First-principles data

compound & space group & case & functional & remark & cell volume per atom [Å³ per atom] & lab value \\
\hline
ordered SnSi1.5Ge0.5C2 & No. 160 & - & HSEsol & - & 14 & - \\
ordered TlIn0.5Ga0.5Te2 & No. 132 & - & r²SCAN+rVV10 & - & 32 & - \\
Hg1 Pb1 Se1 Te1 & No. 8 & - & DFT (r2SCAN) & - & 36 & - \\
Ni3Cd & P63/mmc & - & DFT (r2SCAN) & - & 13 & - \\
Cr1 F6 Zn1 & No. 148 & - & PET-OMat-S (machine-learned potential) & - & 13 & - \\
ScWB4 & Pbam & - & hybrid DFT (HSE06) & - & 10 & - \\
Ag1 Cu1 Sn6 & No. 148 & - & hybrid DFT (HSE06) & - & 25 & - \\
Au2 Cu2 Ni5 & No. 71 & -2% biaxial strain in the (001) plane & PET-OMat-S (machine-learned potential) & - & 12 & - \\
Mo1 Se4 Ta2 Te2 & No. 156 & -3.6% uniaxial strain along [11-20] & r²SCAN+rVV10 & - & 23 & - \\
Ni5SbSe2 & I4/mmm & - & r²SCAN+rVV10 & - & 15 & - \\
Co2 Ge1 Mg2 & No. 127 & - & DFT (r2SCAN) & - & 15 & - \\
SnC2N4 & Pn-3m & - & DFT (r2SCAN) & - & 28 & - \\
Al1 Ga1 Sc1 Y1 & No. 216 & - & DFT (r2SCAN) & - & 21 & - \\
HfZr6Se8 & Fm-3m & - & DFT (r2SCAN) & - & 21 & - \\
Al1 Au2 Sn1 & No. 166 & - & DFT (r2SCAN) & - & 20 & - \\
F4 H2 Sr1 & No. 70 & - & DFT (r2SCAN) & - & 12 & - \\
Co1 Ni1 Pt1 W1 & No. 2 & - & DFT (PBEsol) & doubtful: it relaxed to a cell whose proportions differ from the given one's by over 8% & 13 & - \\
Ru3 Sc1 Zr2 & No. 123 & - & DFT (r2SCAN) & - & 17 & - \\
Au2 Se1 & No. 224 & - & PET-OMAD-S (machine-learned potential) & - & 28 & - \\
Al1 Cu1 S4 Zn2 & No. 82 & - & hybrid DFT (HSE06) & - & 19 & - \\
InVO4 & I41/a & - & DFT (PBEsol) & - & 11 & InVO4 (Cmcm): volume = 13.53 Å³/atom (diffraction) \\
V2Mo & Fmmm & - & DFT (PBEsol) & - & 14 & - \\
ordered Rb0.5K0.5NaSe & No. 99 & - & r²SCAN+rVV10 & - & 29 & - \\
Hf0.619Mo0.381S2 & No. 164 & random alloy & r²SCAN+rVV10 & - & 21 & - \\